First-principles data

DFT (LDA) run on GeSb2Te4 (R3m), nanosheet, 1 ML finished: cleavage energy Ecl = 0.3 J/m^2
DFT-r2SCAN run on Ba2CaSeO6 (Fm-3m) finished: calculated Kane parameter Ep for the transition across the lowest direct bandgap = 0.00 eV
MACE-MPA-0 (machine-learned potential) run on beta-cristobalite-type GeO2 (I-42d) finished: atomic volume = 17 Å³ per atom; vs experiment: GeO2 (P42/mnm): volume = 9.20 Å³/atom (diffraction)
DFT-HSE06 run on NaAgSe (F-43m) finished: calculated energy band gap = 1.1 eV
DFT-PBE run on Mn2VCl6 (P-31m) finished: density = 2.65 g/cm³, E_hull (compound itself excluded from the hull) = -6 meV atom⁻¹, cohesion energy = 3.58 eV atom⁻¹
GLLB-SC run on RbYS2 (R-3m) finished: me* = 0.59 m_e
DFT-PBEsol run on ZrWN (P3m1) finished: lowest zone-centre optic mode frequency (negative when imaginary) = 135.3 cm-1
r2SCAN+rVV10 run on LaPtAlSi (Cmcm) finished: atomic volume = 20 Å³ per atom
DFT-PBE run on ScTi3Ru4 (Im-3m) (remark: doubtful: it includes the strain energy of another functional's geometry) finished: ΔH_mix relative to ScRu (Pm-3m) and TiRu (Pm-3m) = -8.210 meV atom⁻¹
DFT-r2SCAN run on BeCm2TiO6 (R3) finished: atomic volume = 12 Å³ per atom
DFT-HSE06 run on BP (F-43m), same cell size and shape as BAs finished: calculated energy band gap = 2.2 eV; vs experiment: unstrained BP (F-43m): band gap = 2.0 eV (300 K)
r2SCAN+rVV10 run on Hg3(BO3)F (R3m) finished: atomic volume = 14 Å³ per atom
r2SCAN+D3(BJ) run on HfZrSe4 (P2/c), sheet, 1 layer finished: cleavage energy Ecl = 0.3 J/m^2
revPBE+D3 run on PbSiO4 (I4_1md) (remark: doubtful: it includes the strain energy of another functional's geometry) finished: ΔH_mix relative to PbO2 (P42/mnm) and SiO2 (P42/mnm) = 219.7 meV atom⁻¹
DFT-PBE run on Ge2PBr (Pmn2_1), nanosheet, N = 2 layers finished: calculated minimum direct energy gap = 1.185 eV
DFT-PBE run on WOs2B6 (P63/mmc) finished: magnetic moment per atom = 0.0 μB per atom
WC run on (0001)-oriented Ti3N2 surface (R-3c), 4.8 Å thick film finished: average DOS within approximately ±0.2 eV of the Fermi level = 1.001 states/eV per atom
DFT-PBE run on Cs4Fe4O7F2 (P-3) finished: density = 4.03 g/cm³, E_hull (compound itself excluded from the hull) = -17 meV atom⁻¹, cohesion energy = 4.46 eV atom⁻¹
DFT-r2SCAN run on cubic Laves phase LuCo2 (Fd-3m) finished: density = 11.08 g/cm³, cohesion energy = 4.79 eV atom⁻¹, DOS at EF = 1.065 per eV per atom
DFT-HSE06 run on TlAlGeO4 (P31c) finished: atomic volume = 16 Å³ per atom
the learned potential PET-MAD, at its own relaxed structure and not DFT's run on Y2ZnSi3 (P-6m2) finished: equilibrium volume predicted by a machine-learned interatomic potential = 19.21 Å³ per atom, ML-potential energy of formation for structures optimised with the same potential = -0.677 eV atom⁻¹, machine-learned force field energy above the hull of competing phases at MLFF-optimised geometries = 23 meV atom⁻¹
MACE-MPA-0 (machine-learned potential) run on C11b Ti2Pd, (001)-plane biaxial strain: +1.5%, cell clamped out of plane finished: lowest zone-centre optic mode frequency (negative when imaginary) = 143.2 cm-1
HSE06 with charged-cell correction run on WSe2 with 10^20.7 niobium dopant atoms per cubic centimetre, synthesized at 1100 °C with the anion share set to 0.65 finished: acceptor transition level relative to the VBM = 0.139 eV
DFT-PBEsol run on TiPtSi (F-43m) finished: lowest zone-centre optic mode frequency (negative when imaginary) = 258.2 cm-1, average κL at 300 K = 31.08 W/m-K, orientation-averaged phonon thermal conductivity at 300 K for isotopically pure material = 32.53 W/m-K
optB86b-vdW run on Lu2BiO4I (P4mm) finished: density = 8.86 g/cm³
r2SCAN+U run on NaBaMn2O6 (P63/mmc) finished: density = 5.04 g/cm³
DFT-PBE run on BaAu3Ge (I4mm) finished: magnetic moment per atom = 0.0 μB per atom
DFT-r2SCAN run on Hf2CO (P-3m1) finished: E_form = -1.9 eV atom⁻¹
self-consistent phonons (a learned potential corrected by r2SCAN+rVV10, on DFT's structure as the potential relaxed it when warm) run on PbPo (Fm-3m), temperature: 300 finished: minimum static SCPH frequency in the supercell at 300 K with a machine-learned potential corrected to r2SCAN = 12 cm-1, static-limit frequency of the lowest-lying mode that doubles the unit cell, from SCPH at 300 K with a machine-learned potential corrected to the r2SCAN level = 17 cm-1, static frequency of the lowest optical mode at the zone's centre at 300 K by SCPH as relaxed by a learned potential corrected to r2SCAN+rVV10 (negative if imaginary) = 31 cm⁻¹, static ω of the lowest optical phonon at Γ (if polar, T = 300 K, SCPH, r²SCAN-corrected ML potential) = 31 cm-1, degree of anharmonicity at 300 K (SCPH, machine-learned potential corrected to r2SCAN) = 0.35, equilibrium volume at 300 K (SCPH, r2SCAN-corrected MLIP) = 36.86 Å³ per atom; vs experiment: volume = 35.77 Å³/atom (diffraction)
DFT-r2SCAN run on Li2SrAl (Fm-3m) finished: magnetic moment per atom = 0.0 μB per atom
DFT-r2SCAN run on WO2F2 (Fmm2) finished: magnetic moment per atom = 0.0 μB per atom
DFT-r2SCAN run on NaCu4Te3 (P-6m2) finished: calculated energy band gap = 0.0 eV